Ba<sub>2</sub>As in No. 64
functional: r2SCAN+rVV10
layer thickness z<sub>max</sub> − z<sub>min</sub> from atomic coordinates: 3.50 Å
d<sub>interlayer</sub> (bulk): 7.90 Å
minimum interatomic separation between neighbouring layers: 5.04 Å

Sr3NF3 in Pm-3m
functional: PET-OMAD-S (machine-learned potential)
v<sub>L</sub> (polycrystal): 5.597 km/s
transverse elastic wave velocity in the polycrystal: 3.404 km/s
Debye temperature (elastic): 419.6 K

Y<sub>2</sub>Au/H-terminated diamond (100) stack
functional: r2SCAN with HSE06 band edges
remark: this method failed its lab check
n-type barrier height: 3.15 eV
p-type barrier height: 2.15 eV

Zr3NbZn2 in Cmmm
functional: r2SCAN
calculated energy gap: 0.0 eV

Ta<sub>4</sub>AlC<sub>3</sub> MAX phase
functional: rev-vdW-DF2
isotropic shear modulus: 151 GPa
Young's modulus of a randomly oriented polycrystal: 376 GPa
Poisson's ratio (polycrystalline average): 0.244
second-order elastic constant C<sub>11</sub>: 462 GPa
second-order elastic constant C<sub>12</sub>: 136 GPa
second-order elastic constant C<sub>13</sub>: 145 GPa
measured: shear modulus = 132 GPa (β, 413 MAX phase), Young's modulus = 324 GPa (β, 413 MAX phase), Poisson's ratio = 0.23 (β)

La<sub>2</sub>MgTe<sub>4</sub>(110) surface in No. 122, terminated by half a plane of Mg over LaTe, from the bulk band edges
functional: HSE06
CBM depth below vacuum: 3.2 eV

HfNi2Sn2 in P4/nmm, 119Sn Mössbauer spectrum
functional: r2SCAN
mean IS (vs. CaSnO<sub>3</sub> or SnO<sub>2</sub>): 1.53 mm/s

Ga2PAs in Cm, +3% biaxial strain in the (010) plane, other dimensions held
functional: HSE06
calculated energy gap: 1.4 eV
measured: unstrained Ga2PAs (alloy, F-43m): band gap = 2.0 eV (300 K)